Calculated properties

crystal, symmetry, case, functional, result, experimental value
Ga2AlP3, I-4m2, -, rSCAN, calculated smallest direct gap 2.089 eV, -
GaPO4, C2221, -, r2SCANh, calculated band gap 6.39 eV, GaPO4 (P3121): band gap = 7.1 eV
Be2 Ca1 P2, #164, -, DFT-PBEsol, density 2.548 g/cm³; mean distance to the nearest neighbour 2.349 Å; lattice constant a 3.715 Å; lattice constant c 6.547 Å; mean distance from the Be site to its 7 nearest neighbours 2.425 Å, "a = 3.76, c = 6.641 Å (Guinier X-ray powder diffraction)"
Zn2SnF6, P-31m, -, "a hybrid's calculation of manganese's light (HSE06 ΔSCF on r2SCAN+U's structure, scaled to measurement)", energy of Mn²⁺'s emission 1.96 eV, -
Re1 Si2 W2, #127, -, "PET-OMAD, quasi-harmonic to first order (on a structure that the potential relaxed and DFT didn't)", mean linear thermal expansion at 300 K by a learned potential 3.0 10⁻⁶/K; mean linear thermal expansion from 300 to 1000 K by a learned potential 3.4 10⁻⁶/K; mean Grüneisen parameter at 300 K by a learned potential 0.91; thermal expansion along a at 300 K by a learned potential 4.4 10⁻⁶/K; thermal expansion along b at 300 K by a learned potential 4.4 10⁻⁶/K; thermal expansion along c at 300 K by a learned potential 0.0 10⁻⁶/K, -
Be2 K2 S4 Te1, #12, -, DFT-r2SCAN, static dielectric constant 15.8, -
Mo, #229, "(001) plane strained biaxially by +1.6%, remaining dimensions unchanged", DFT-PBEsol, "resistivity times mean free path, ρλ (in the basal plane) 6.213 10⁻¹⁶ Ω m²; resistivity times mean free path, ρλ (along c) 6.010 10⁻¹⁶ Ω m²; energy relative to the unstrained cell 16.10 meV/atom; mean in-plane stress, positive in tension 9.935 GPa", -
As2Se2S, P21/c, -, HSE06+D3, calculated least direct gap 2.10 eV; density 4.83 g/cm³; energy above competing phases 8 meV/atom, -
H1 La1, #225, -, "r2SCAN+rVV10, from the Fermi surface", mean plasma frequency 4.13 eV, -
Br7 Cl1 Nb1 Si1, #12, -, r2SCAN+rVV10, density 3.50 g/cm³; energy above competing phases 32 meV/atom; cohesive energy 3.34 eV/atom, -
B1 N1, #187, initial structure: P-6m2, rVV10, formation energy -1.35 eV per atom, "B1 N1 (hexagonal, P63/mmc): formation enthalpy = -254.4 kJ/mol (298 K)"
Ga2 Ge1 Zr1, #139, H at an interstitial site (H_{i}), DFT-r2SCAN, binding energy of one added H atom -0.85 eV; volume that one added H atom takes up 7.2 Å³; change of the cell's net moment with one H atom added 0.00 μB, -